## TmPtGa (Pnma)
PBEsol, harmonic results
vibrational entropy at 298 K by PBEsol: 123.9 J/(mol K)
lowest phonon among the waves that double the cell (negative if imaginary) by PBEsol: 29 cm⁻¹
highest phonon at Γ without the LO shift by PBEsol: 209 cm⁻¹
mean phonon frequency by PBEsol: 121 cm⁻¹
zero-point energy by PBEsol: 22.4 meV per atom
ratio of the lowest phonon gap's upper edge to its lower (1 if there is no gap) by PBEsol: 1.12

## dolomite C2CaMgO6
GGA-PBEsol results
mean linear thermal expansion coefficient at 300 K: 8.984 10⁻⁶/K
mean Grüneisen parameter at 300 K: 1.012
heat capacity at constant pressure at 300 K: 157.4 J/(mol K)
entropy at 298.15 K: 157.1 J/(mol K)
experiment: linear thermal expansion coefficient = 14 10⁻⁶/K (dolomite, ordered, powder, 298 to 1000 K, high P-T synchrotron X-ray diffraction), Grüneisen parameter = 1.087 (single crystal, 298 K, thermodynamic, with Hill average bulk modulus), heat capacity = 157.5 J/(mol K) (298.15 K, evaluated compilation), standard entropy = 155.18 J/(mol K) (298.15 K)

## Ta2NiH (I4/mcm), element: H
PBEsol, harmonic results
ratio of the lowest phonon gap's upper edge to its lower (1 if there is no gap) by PBEsol: 4.26
zero-point energy by PBEsol: 81.4 meV per atom
vibrational entropy at 298 K by PBEsol: 107.2 J/(mol K)
mean frequency of H's vibrations by PBEsol: 1287 cm⁻¹
mean force constant of H by PBEsol: 99 N/m
root-mean-square displacement of H along one axis at 0 K by PBEsol: 0.1161 Å

## LiBe3GaS5 (P1)
PBEsol, harmonic, at constant volume results
harmonic heat capacity at 298 K by PBEsol: 195 J/(mol K)

## KO2Sc (R-3m)
PET-OMAD-S (machine-learned potential) results
entropy at 298.15 K: 83.44 J/(mol K)

## Ga2NP (P3m1)
PET-OMAD-S (machine-learned potential) results
entropy at 298.15 K: 91.40 J/(mol K)

## B1 potassium chloride (KCl)
GGA-PBE results
mean linear thermal expansion coefficient at 300 K: 40.62 10⁻⁶/K
mean Grüneisen parameter at 300 K: 1.615
heat capacity at constant pressure at 300 K: 51.58 J/(mol K)
entropy at 298.15 K: 85.50 J/(mol K)
experiment: linear thermal expansion coefficient = 36 10⁻⁶/K (293 to 333 K), Grüneisen parameter = 1.49 (thermal expansion), heat capacity = 51.3 J/(mol K) (298 K), standard entropy = 82.59 J/(mol K) (sylvite, 298 K)

## antiperovskite Ca3OSn (Pm-3m), temperature: 300
self-consistent phonons (a learned potential corrected by r2SCAN, on DFT's structure as the potential relaxed it when warm) results
vibrational free energy at 300 K by SCPH in a potential corrected to r2SCAN: -11.5 meV per atom
vibrational entropy at 300 K by SCPH in a potential corrected to r2SCAN: 153.5 J/(mol K)
temperature from which it is stable by SCPH in a potential corrected to r2SCAN: 0.0 K

## LiPd (P-6m2)
PET-OMAD-S (machine-learned potential) results
lowest optical phonon at the zone centre (negative if imaginary): 188.9 cm⁻¹
mean linear thermal expansion coefficient at 300 K: 13.62 10⁻⁶/K
thermal expansion coefficient across the c axis at 300 K: 15.68 10⁻⁶/K
thermal expansion coefficient along the c axis at 300 K: 9.498 10⁻⁶/K
mean Grüneisen parameter at 300 K: 1.349
heat capacity at constant pressure at 300 K: 44.60 J/(mol K)

## LiVO2F2 (I41md)
r2SCAN+rVV10, harmonic results
ratio of the lowest phonon gap's upper edge to its lower (1 if there is no gap) by r2SCAN: 1.18
zero-point energy by r2SCAN: 71.3 meV per atom
vibrational entropy at 298 K by r2SCAN: 99.0 J/(mol K)
harmonic heat capacity at 298 K by r2SCAN: 112.2 J/(mol K)

## CuTe3Tl2Y (R3m), element: Cu
PET-OMAD, harmonic (on a structure that the potential relaxed and DFT didn't) results
ratio of the lowest phonon gap's upper edge to its lower (1 if there is no gap) by a learned potential: 1
zero-point energy by a learned potential: 16.2 meV per atom
vibrational entropy at 298 K by a learned potential: 359.8 J/(mol K)
harmonic heat capacity at 298 K by a learned potential: 171.5 J/(mol K)
mean frequency of Cu's vibrations by a learned potential: 117 cm⁻¹
root-mean-square displacement of Cu along one axis at 298 K by a learned potential: 0.171 Å

## NbO (Pm-3m)
PBEsol, quasi-harmonic to first order, at constant pressure results
heat capacity at constant pressure at 300 K by PBEsol: 40.6 J/(mol K)
experiment: heat capacity = 9.86 cal/(mol K) (298 K)

## Ag2Si2Tb (I4/mmm)
PBEsol, quasi-harmonic to first order, at constant pressure, with the electrons' part, if any results
heat capacity at constant pressure at 300 K by PBEsol: 118.5 J/(mol K)

## Ca2CdPd2 (Immm)
GGA-PBEsol results
lowest optical phonon at the zone centre (negative if imaginary): 72.93 cm⁻¹
mean linear thermal expansion coefficient at 300 K: 14.05 10⁻⁶/K
mean Grüneisen parameter at 300 K: 1.500
heat capacity at constant pressure at 300 K: 124.30 J/(mol K)
entropy at 298.15 K: 201.55 J/(mol K)

## AlB2-type niobium diboride (NbB2)
GGA-PBEsol results
mean linear thermal expansion coefficient at 300 K: 5.606 10⁻⁶/K
mean Grüneisen parameter at 300 K: 1.699
heat capacity at constant pressure at 300 K: 49.44 J/(mol K)
entropy at 298.15 K: 39.15 J/(mol K)
experiment: linear thermal expansion coefficient = 8 10⁻⁶/K (300 to 1300 K), heat capacity = 48 J/(mol K) (hexagonal), standard entropy = 39 J/(mol K) (298 K)

## AsRuV14 (Pm-3m)
PBEsol, quasi-harmonic to first order, at constant pressure, with the electrons' part, if any results
heat capacity at constant pressure at 300 K by PBEsol: 382 J/(mol K)